DFT results

## AlP1−xSbx (x = 0.25)/GaAs heterostructure (substrate: GaAs(001))
HSE06 + SOC results
valence band offset Ev(AlP0.75Sb0.25) − Ev(GaAs): -0.356 eV
calculated band gap Eg of AlP0.75Sb0.25: 1.50 eV
calculated band gap Eg of GaAs: 1.30 eV

## ordered Sr1.5Ca0.5Mg in P4/mmm
DFT (r2SCAN) results
modulus of rigidity: 10.6 GPa
Young modulus: 26.6 GPa
Poisson's ratio: 0.25
mass density: 2.36 g/cm3
K: 17.8 GPa
universal anisotropic index: 1.9

## Zn2Pt2RhMgY3 in Amm2
DFT (r2SCAN) results
optical dielectric constant (real part, 633 nm): -7.5
imaginary part of the dielectric constant at a wavelength of 633 nm: 14

## sodium iron oxide (Na5FeO4) in Pbca
r²SCAN+U results
mean atoms-in-molecules (AIM) basin volume for Na: 9.1 Å³
mean atoms-in-molecules (AIM) basin volume for Fe: 9.9 Å³
mean atoms-in-molecules (AIM) basin volume for O: 20.5 Å³

## YAB (YAl3(BO3)4) in R32
vdW-DF-cx results
elastic stiffness constant C33: 258 GPa
elastic stiffness constant C44: 72.7 GPa
experiment: C33 = 270.9 GPa (295 K, ultrasonic pulse-echo), C44 = 74.9 GPa (295 K, ultrasonic pulse-echo)

## Fe2GeO5 (010) in P-1
DFT (r2SCAN) results
surface energy per unit area: 0.94 J/m^2

## ZrAl3-type InPd3
DFT (r2SCAN) results
DOS(EF): 0.19 per eV per atom

## La23HfAl72 in P-6m2
DFT (r2SCAN) results
E_f: -0.47 eV/atom

## V3O4F2 in Pc
r²SCAN+U results
convex hull distance ΔE_hull: 7 meV/atom
mass density: 4.43 g/cm3

## HfSrSi2O7 in C2
DFT (r2SCAN) results
remark: signs depend on the cell's orientation
linear EO (Pockels) coefficient r12: -0.61 pm/V
linear EO (Pockels) coefficient r61: -0.09 pm/V

## Co-Ir-Pd compound CoIr2Pd in R-3m
DFT (r2SCAN) results
absorption cross section per unit volume of a small sphere in water from 400 to 700 nm: 10 μm²/μm³
absorption cross section per unit volume of a small sphere in water from 700 to 1350 nm: 1.9 μm²/μm³

## barium yttrium protactinium oxide (Ba2YPaO6) in C2/m
DFT (r2SCAN) results
density of states effective mass for electrons: 37 mₑ
conduction-band effective DOS at 300 K: 5.6e+21 per cm³
spacing of the two lowest CBs: 0.45 eV
effective mass of holes: 1.6 mₑ
mdh*: 4.7 mₑ
NV (300 K): 2.6e+20 per cm³

## SrPdS2O in Cmcm, on the lattice of SrNiS2O
AM05 results
calculated energy band gap: 0.00 eV

## lutetium scandate in P6_3cm
DFT (r2SCAN) results
B/G: 2.19
longitudinal sound velocity vL: 6.26 km s⁻¹
shear sound velocity: 3.34 km s⁻¹
average sound velocity: 3.73 km s⁻¹
TD: 473 K
minimum phonon thermal conductivity: 1.3 W/m-K

## scandium bismuth oxide (ScBiO4) in P2/c, (001) surface, thickness t = 5.3 Å
HISS results
surface electron affinity (EA): 5.69 eV

## ZrMoN in P4/nmm, at 8 GPa
DFT (r2SCAN) results
mean atomic volume: 13.1 Å3/atom

## Ni-Au-Pd compound Ni5AuPd2 in Cmmm
DFT (r2SCAN) results
mean atomic volume: 12.7 Å3/atom

## Rb2PaF7 in C2/c
r²SCAN shifted to the HSE06 gap results
lowest photon energy with direct absorption coefficient α_dir ≥ 1 μm⁻¹: 6.46 eV
calculated excess of the optical onset over the energy gap: 0.06 eV
lowest photon energy with direct absorption coefficient α_dir ≥ 10 μm⁻¹: 6.65 eV
optical absorption coefficient for vertical transitions at a wavelength of 589 nm: 0.00 per μm
ideal solar cell efficiency for a 0.5 μm thick absorber with direct absorption only: 0.0 %

## indium gallium iridium oxide (InGaIrO6) in P-31c, 600 K
DFT (r2SCAN) results
lattice thermal conductivity κL: 4.7 W/m-K
isotopically pure lattice thermal conductivity: 4.7 W/m-K
lattice thermal conductivity at a grain size of 100 nm: 3.4 W/m-K
thermal diffusivity α (lattice only): 1.4 mm²/s
isochoric heat capacity Cv: 3.37 MJ/(m³ K)
anharmonic phonon line width in % of frequency (heat-capacity-weighted average): 3.1

## KSbF5 in Cm
r²SCAN shifted to the HSE06 gap results
index of refraction at 589 nm for light polarized 19° from the c-axis: 1.45
refractive index along the b axis at 589 nm: 1.48
refractive index n at 33° from [100] (λ = 589 nm): 1.49

## barium copper scandium oxide (Ba4Cu3ScO9) in Pm-3n
DFT (r2SCAN) results
Ba 5d partial density of states at the Fermi level per eV per Ba atom: 0.006
Cu 3d partial density of states at the Fermi level per eV per Cu atom: 0.23
Sc 3d partial density of states at the Fermi level per eV per Sc atom: 0.034
O 2p partial density of states at the Fermi level per eV per O atom: 0.084

## (BixSb1−x)2Te3 (x = 0.7335) in R-3m, randomly substituted solid solution
r²SCAN+rVV10 results
mean atomic volume: 34.5 Å3/atom

## amorphous Si61Sr39 oxide
DFT (r2SCAN) results
remark: a learned potential made the glass
zero-frequency dielectric constant: 8.390

## amorphous aluminum lutetium oxide (Al0.62Lu0.38O1.5)
r²SCAN+rVV10 results
remark: a learned potential made the glass; this method failed its lab check; its conductivities tend to be low
harmonic Allen-Feldman heat conductivity at 300 K: 0.817 W/m-K
thermal diffusivity at 300 K: 0.345 mm²/s